DFT results

According to MACE-MPA-0 (a learned potential that was trained on PBE), at its own relaxed structure and not DFT's, hexagonal RhPb (P6/mmm, #191) has a volume of 21.6 Å³/atom. As measured, RhPb (P6/mmm) has a volume of 20.61 Å³/atom (diffraction). At the LDA level, orthorhombic ordered PbSe0.75Te0.25 (Cmmm, #65) shows a volume of 28.8 Å³/atom. At the r2SCAN level, monoclinic FrRh5S8 (C2/m, #12) shows a volume of 19.3 Å³/atom. According to LDA+SOC, hexagonal Cs2AgAuSe2 (P-6m2, #187) has a volume of 29.5 Å³/atom. According to r2SCAN+D3(BJ), Ga3AlP2As2 (Pmm2) (at 0.5 GPa) has a volume of 21.1 Å³/atom. At the SOGGA level, monoclinic ordered Ta0.5Nb0.5As0.5P1.5 (Cm, #8) shows a volume of 15.9 Å³/atom. At the rSCAN level, tetragonal Pd2AuZn3 (P4/mmm, #123) (remark: doubtful: it relaxed to a cell whose proportions differ from the given one's by over 8%) shows a volume of 14.5 Å³/atom. According to MEAM (force field), orthorhombic MoPt (Pmma, #51) ([001] axis strained uniaxially by -1%) has a volume of 14.7 Å³/atom.